* LaCu2GeP (P4/nmm): r2SCAN Ge NQCC (absolute value) 67.9 MHz, highest nuclear quadrupole resonance frequency of germanium 11.3 MHz, V<sub>zz</sub> at the P nucleus 1.68 ×10²¹ V/m², P-site field-gradient asymmetry parameter 0.00
* gallium(III) nitride (P4<sub>2</sub>/mnm, no. 136): r2SCAN N NQCC (absolute value) 0.219 MHz, highest nuclear quadrupole resonance frequency of nitrogen 0.208 MHz [lab value: GaN (P63mc): quadrupole coupling = 0.0241 MHz (for N, for ¹⁴N, at 296 K, on a film)]
* VPdAu (I4mm): r2SCAN Pd NQCC (absolute value) 53.7 MHz, highest nuclear quadrupole resonance frequency of palladium 16.1 MHz
* sodium aluminum molybdate (C2/c, no. 15): r2SCAN Al NQCC (absolute value) 2.35 MHz, highest nuclear quadrupole resonance frequency of aluminum 0.694 MHz, V<sub>zz</sub> at the Mo nucleus 4.99 ×10²¹ V/m², Mo-site field-gradient asymmetry parameter 0.35, Mo NQCC (absolute value) 2.65 MHz, highest nuclear quadrupole resonance frequency of molybdenum 0.778 MHz
* BaI<sub>2</sub>·2H<sub>2</sub>O (C2/c, no. 15): r2SCAN O NQCC (absolute value) 8.47 MHz, highest nuclear quadrupole resonance frequency of oxygen 2.31 MHz, V<sub>zz</sub> at the I nucleus -3.02 ×10²¹ V/m², I-site field-gradient asymmetry parameter 0.75, I NQCC (absolute value) 50.3 MHz, highest nuclear quadrupole resonance frequency of iodine 13.9 MHz
* Sr3MgZn2 (P4/mmm): r2SCAN Zn NQCC (absolute value) 0.577 MHz, highest nuclear quadrupole resonance frequency of zinc 0.173 MHz
* AuCaBaN (Cmcm, no. 63): r2SCAN Ca NQCC (absolute value) 4.17 MHz, highest nuclear quadrupole resonance frequency of calcium 0.816 MHz, V<sub>zz</sub> at the N nucleus -0.91 ×10²¹ V/m², N-site field-gradient asymmetry parameter 0.23, N NQCC (absolute value) 0.448 MHz, highest nuclear quadrupole resonance frequency of nitrogen 0.362 MHz
* C<sub>12</sub>H<sub>24</sub>Cl<sub>2</sub>CuMn<sub>2</sub>N<sub>4</sub>O<sub>8</sub> (P-1, no. 2): r2SCAN+rVV10 Mn NQCC (absolute value) 41.5 MHz, highest nuclear quadrupole resonance frequency of manganese 12.5 MHz, V<sub>zz</sub> at the Cl nucleus 3.04 ×10²¹ V/m², Cl-site field-gradient asymmetry parameter 0.78, Cl NQCC (absolute value) 6.00 MHz, highest nuclear quadrupole resonance frequency of chlorine 3.29 MHz
* TiH<sub>2</sub>Te<sub>2</sub> (C2/m, no. 12): r2SCAN+rVV10 H NQCC (absolute value) 0.222 MHz, highest nuclear quadrupole resonance frequency of hydrogen 0.167 MHz, V<sub>zz</sub> at the Te nucleus -15.1 ×10²¹ V/m², Te-site field-gradient asymmetry parameter 0.01
* ordered Rb<sub>0.5</sub>K<sub>1.5</sub>InCl<sub>3</sub> (C2/m, no. 12): r2SCAN+rVV10 In NQCC (absolute value) 11.0 MHz, highest nuclear quadrupole resonance frequency of indium 1.83 MHz
* C<sub>18</sub>H<sub>17</sub>ClO<sub>2</sub>S (P-1, no. 2): r2SCAN+rVV10 Cl NQCC (absolute value) 68.3 MHz, highest nuclear quadrupole resonance frequency of chlorine 34.2 MHz
* HgCaBaCl<sub>6</sub> (P-31c, no. 163): r2SCAN+rVV10 Ca NQCC (absolute value) 0.114 MHz, highest nuclear quadrupole resonance frequency of calcium 0.024 MHz, V<sub>zz</sub> at the Cl nucleus 7.36 ×10²¹ V/m², Cl-site field-gradient asymmetry parameter 0.66, Cl NQCC (absolute value) 14.5 MHz, highest nuclear quadrupole resonance frequency of chlorine 7.78 MHz